First-principles data

Formula & Symmetry & Method & Result & experiment \\
\hline
Y$_{12}$Co$_{5}$Bi & #71 & r2SCAN meta-GGA & largest spin moment within a sphere 1.52 μB & - \\
CaYNiSe$_{3}$ & #12 & r2SCAN meta-GGA & largest spin moment within a sphere 0.84 μB & - \\
In$_{2}$CrWO$_{8}$ & #65 & r²SCAN+U & largest spin moment within a sphere 1.77 μB & - \\
V2Co2Zn & P4/mbm & r2SCAN meta-GGA & largest spin moment within a sphere 0.75 μB; mean spin splitting in the top 1 eV of filled states 0.054 eV; mean spin splitting in the bottom 1 eV of empty states 0.057 eV; largest spin polarisation of a current 9 % & - \\
Ba$_{2}$CoO$_{4}$ & #63 & r²SCAN+U & largest spin moment within a sphere 2.92 μB & Ba2CoO4 (P21/c): ordered moment = 2.69 μB (for Co, at 5 K, by neutron diffraction, on a single crystal) \\
Tl$_{2}$Mn$_{3}$Cl$_{8}$ & #12 & r²SCAN+U+rVV10 & largest spin moment within a sphere 4.48 μB & - \\
RbV$_{2}$MoO$_{8}$ & #2 & r²SCAN+U & largest spin moment within a sphere 0.49 μB & - \\
Y$_{2}$MnFe$_{2}$ & #59 & r2SCAN meta-GGA & largest spin moment within a sphere 3.52 μB & - \\
ScCoSn & P4/nmm & r2SCAN meta-GGA & largest spin moment within a sphere 1.43 μB & - \\
CsYScI$_{6}$ & #5 & r²SCAN+rVV10 & largest spin moment within a sphere 0.53 μB & - \\
NbFeGe & P-62m & r2SCAN meta-GGA & largest spin moment within a sphere 2.46 μB & - \\
MnRh3Ir12 & P4/mmm & r2SCAN meta-GGA & largest spin moment within a sphere 3.37 μB & - \\
Ti$_{4}$Cr$_{9}$ & #166 & r2SCAN meta-GGA & largest spin moment within a sphere 1.66 μB & - \\
Fe2Rh4Ir3 & C2/m & r2SCAN meta-GGA & largest spin moment within a sphere 3.26 μB & - \\
TlLa$_{2}$FeO$_{6}$ & #14 & r²SCAN+U & largest spin moment within a sphere 3.98 μB; best other order less best altermagnet -2.2 meV per magnetic atom & - \\
FeMoCl6 & P-31c & r²SCAN+U+rVV10 & largest spin moment within a sphere 4.04 μB & - \\
FeNbMoO$_{6}$ & #102 & r²SCAN+U & largest spin moment within a sphere 3.41 μB; best other order less best altermagnet -12 meV per magnetic atom & - \\
CrSeS & #187 & r²SCAN+rVV10 & largest spin moment within a sphere 2.06 μB & - \\
ordered Hf$_{0.2}$Ti$_{0.8}$In & #123 & r2SCAN meta-GGA & largest spin moment within a sphere 0.88 μB & - \\
KCuPaSe$_{3}$ & #63 & r²SCAN+rVV10 & largest spin moment within a sphere 0.98 μB & - \\
Sr$_{11}$Os$_{4}$O$_{24}$ & #15 & r2SCAN meta-GGA & largest spin moment within a sphere 0.82 μB; mean spin splitting in the top 1 eV of filled states 0.015 eV; mean spin splitting in the bottom 1 eV of empty states 0.014 eV & - \\
Sr3FeSbO7 & I4mm & r²SCAN+U & largest spin moment within a sphere 3.86 μB & - \\
gadolinium tetraboride & #127 & r2SCAN meta-GGA & largest spin moment within a sphere 6.99 μB; best other order less best altermagnet -11 meV per magnetic atom & ordered moment = 7.14 μB (for Gd, give or take 0.17, at 2.2 K, by spherical neutron polarimetry, on a single crystal) \\
Ba$_{3}$MgRu$_{2}$O$_{9}$ & #164 & r2SCAN meta-GGA & largest spin moment within a sphere 1.39 μB & - \\
NiZrTeO6 & P-31c & r²SCAN+U & largest spin moment within a sphere 1.76 μB; mean spin splitting in the top 1 eV of filled states 0.017 eV; mean spin splitting in the bottom 1 eV of empty states 0.011 eV; best other order less best altermagnet 1.1 meV per magnetic atom & - \\
Nb6Mo5Mn & Immm & r2SCAN meta-GGA & largest spin moment within a sphere 3.07 μB & - \\
TaV5Sn2 & P-4m2 & r2SCAN meta-GGA & largest spin moment within a sphere 1.31 μB; mean spin splitting in the top 1 eV of filled states 0.026 eV; mean spin splitting in the bottom 1 eV of empty states 0.036 eV; largest spin polarisation of a current 6 %; best other order less best altermagnet -6.2 meV per magnetic atom & - \\
Sr$_{2}$YWO$_{6}$ & #12 & r²SCAN+U & largest spin moment within a sphere 0.42 μB & - \\
copper(II) hexafluorozirconate & #2 & r2SCAN meta-GGA & largest spin moment within a sphere 0.81 μB & - \\
Y3CoCu2 & Pnma & r2SCAN meta-GGA & largest spin moment within a sphere 1.09 μB; best other order less best altermagnet -32 meV per magnetic atom & - \\
K$_{4}$OsO$_{4}$ & #12 & r2SCAN meta-GGA & largest spin moment within a sphere 0.81 μB & - \\